InVF3 (C2/m, monoclinic) was studied in r2SCAN+U, where its largest atomic moment equals 2.24 μB, its magnetisation equals 0.00 T and its lead of parallel spins over the best other order equals -32 meV per magnetic atom.

LiAg (P-6m2, hexagonal) (with the lattice vectors of LiPt) was studied in r²SCAN, where its density of states within about 0.2 eV of the Fermi level equals 0.291 states/eV per atom, its mean Fermi velocity equals 10.51 10⁵ m/s, its Drude plasma energy (mean over directions) equals 8.189 eV, its Drude plasma energy (in the basal plane) equals 8.507 eV, its Drude plasma energy (along c) equals 7.511 eV and its resistivity times mean free path, ρλ (mean over directions) equals 8.361 10⁻¹⁶ Ω m².

Within r²SCAN, CsReO4 (I41/a, tetragonal) is found to have a calculated band gap of 4.88 eV.

zinc blende BeTe (P = 1 GPa) was studied in GFN1-xTB (tight binding), where its volume equals 21.2 Å³ per atom.

Mn2RuO6 (P42/mnm, tetragonal) was studied in r2SCAN+U, where its density equals 5.75 g/cm³, its energy above competing phases equals -8 meV/atom and its states at Fermi level equals 0.16 per eV per atom.

Within PBE+D3(BJ), the (100) surface plane of theta-Al2O3 (C2/m, monoclinic) (22.9 Å thick film) is found to have a surface electron affinity of 2.54 eV. Experimentally, Al2O3 (amorphous) has a surface electron affinity of 3 eV.

Within r2SCAN+rVV10, ThAl (Cmcm, orthorhombic) is found to have a spin polarisation of the current, negative for the minority spin of -3 %, a root-mean-square Fermi velocity of 3.98 10⁵ m/s, a lowest plasma frequency of any direction of 2.93 eV, a resistivity times mean free path of 15.8 10⁻¹⁶ Ω m², a resistivity times mean free path, along the best axis of 9.9 10⁻¹⁶ Ω m² and a resistivity times mean free path, along the worst axis of 23.6 10⁻¹⁶ Ω m².

Rb2LiAlF6 (Fm-3m, cubic) (share: 45) was studied in PBE0 with 45% exact exchange, where its band gap by PBE0 with 45% exact exchange equals 13.19 eV.

Within r²SCAN, Li2HgSnTe4 (I-4, tetragonal) (temperature: 300, carriers: electrons, doping: 19) is found to have a mobility of electrons at 300 K by AMSET along the second-best axis of 30 cm²/(V s), a conductivity with 10¹⁹ electrons per cm³ at 300 K by AMSET of 80 S/cm and an electrons' deformation potential of 1.1 eV.

PtO (P42/mmc) was studied in GGA-PBE, where its density equals 13.23 g/cm³, its energy above competing phases equals 155 meV/atom, its cohesive energy equals 4.57 eV/atom and its states at Fermi level equals 0.25 per eV per atom. In the lab, PtO (P42/mmc) shows a density of 14.1 g/cm³ (tetragonal, 298 K).

Within GGA-PBE, YP (Fm-3m, cubic) is found to have a density of states within about 0.2 eV of the Fermi level of 0.105 states/eV per atom.

GaAlSe2 (R3m) was studied in HSE, where its calculated band gap equals 1.89 eV.

rutile TiO2 was studied in r²SCAN, where its density equals 4.25 g/cm³, its energy above competing phases equals 14 meV/atom and its cohesive energy equals 6.76 eV/atom. In the lab, it shows a density of 4.25 g/cm³ (rutile) and a cohesive energy of 6.5805 eV per atom (rutile, 0 K).

RbAg3S2 (P-3m1, trigonal) was studied in r²SCAN, where its density equals 4.51 g/cm³, its energy above competing phases equals 3 meV/atom and its cohesive energy equals 3.04 eV/atom.

SiH2 (Pnma, orthorhombic) was studied in evGW0 from PBE, where its least direct gap by evGW0 equals 4.87 eV.

Within GGA-PBE, MgV2O6 (I4/mmm, tetragonal) is found to have a formation energy of -2.48 eV per atom. In experiments on MgV2O6 (C2/m), the formation enthalpy is -2208.3 kJ/mol (298 K).

V2AlB6 (Cmmm, orthorhombic) was studied in GGA-PBE, where its density equals 4.45 g/cm³, its cohesive energy equals 6.23 eV/atom and its states at Fermi level equals 0.36 per eV per atom.

hexagonal La2O3 (P-3m1) (-1.2% uniaxial strain along [0001]) was studied in GGA-PBEsol, where its lowest optical phonon at the zone centre (negative if imaginary) equals 105.5 cm⁻¹, its mean lattice thermal conductivity at 300 K equals 4.325 W/(m K), its lattice thermal conductivity across the c axis at 300 K equals 4.237 W/(m K), its lattice thermal conductivity along the c axis at 300 K equals 4.499 W/(m K) and its mean lattice thermal conductivity at 300 K with a single isotope of each element equals 4.326 W/(m K).

TaNBr (Pmmn, orthorhombic) was studied in r2SCAN+rVV10, where its exfoliation energy equals 16.5 meV/Å².

Within r2SCAN+U, perovskite FeTiO3 is found to have a density of 4.99 g/cm³. Experimentally, FeTiO3 (ilmenite, R-3) has a density of 4.67 g/cm³ (average for natural mineral samples).

A sheet of tetragonal BiOBr (2L) was studied in MACE-MPA-0+D3(BJ) (machine-learned potential), where its cleavage energy equals 0.33 J/m².

ZnTe was studied in HSE06@PBE, where its calculated band gap equals 2.20 eV. In the lab, it shows a band gap of 2.2 eV (approximate).

K2NiBr6 (P21/c) was studied in r2SCAN+rVV10, where its density equals 3.78 g/cm³, its energy above competing phases equals 54 meV/atom and its cohesive energy equals 2.82 eV/atom.

Ti5P3 (P63/mcm) was studied in GGA-PBE, where its density equals 4.75 g/cm³, its energy above competing phases equals 25 meV/atom, its cohesive energy equals 5.75 eV/atom and its states at Fermi level equals 1.19 per eV per atom. In experiments on it, the density is 4.69 g/cm³ (crystal or theoretical maximum density).

ScZnInO4 (R3m, rhombohedral) ([0001], [11-20] shear strain component = +4.5%) was studied in GGA-PBEsol, where its calculated smallest direct gap equals 1.808 eV.

K3AuPo2 (R-3c, rhombohedral) was studied in r2SCAN+rVV10, where its calculated band gap equals 1.84 eV.

Within HSE, two-layer pseudowollastonite (CaSiO3) is found to have a volume of 13.3 Å³ per atom. In experiments on CaSiO3 (C2/c), the volume is 13.27 Å³/atom (diffraction).

Within LDA, TiTaSiGe (Cm, monoclinic) is found to have a calculated band gap of 0.00 eV.

Within r2SCAN+rVV10, Fe2B2O5 (P-1) is found to have a density of 3.99 g/cm³, an energy above competing phases of 79 meV/atom and a cohesive energy of 6.10 eV/atom.

BaMgNH (R-3m) was studied in r²SCAN, where its volume equals 16.9 Å³ per atom.

HfPdSi (F-43m, cubic) was studied in GGA-PBEsol, where its formation energy equals -0.79 eV per atom.

RbBaBO3 (C2/m, monoclinic) was studied in r²SCAN, where its formation energy equals -2.62 eV per atom.